DFT results

Within r2SCANh, Co2Si (space group #62) is found to have a formation energy from the elements of -0.22 eV per atom. As measured, it has a formation enthalpy of -27.6 kcal/mol (298 K, listed as formation energy).
Within revPBE, orthorhombic SiS2 (remark: it relaxed far from the starting structure) is found to have a formation energy from the elements of -0.70 eV per atom. When SiS2 (Ibam) is measured, the formation enthalpy is -250 kJ/mol (298 K, thermochemical tables).
Within r2SCAN, GaIn2NaCl4 (space group #10) is found to have a formation energy from the elements of -1.13 eV per atom.
Within r2SCAN, Ti3Si (space group P42/n) is found to have a formation energy from the elements of -0.53 eV per atom.
AgMgVO4 (space group Pnma) was studied in r2SCAN, where its formation energy from the elements equals -2.23 eV per atom.
TiBiO3Cl (space group #12) was studied in r2SCAN+rVV10, where its formation energy from the elements equals -2.40 eV per atom.
Sn2InCu6 (space group #12) was studied in PBEsol, where its formation energy from the elements equals 0.06 eV per atom.
InNiCr2 (space group #12) was studied in r2SCAN, where its formation energy from the elements equals -0.08 eV per atom.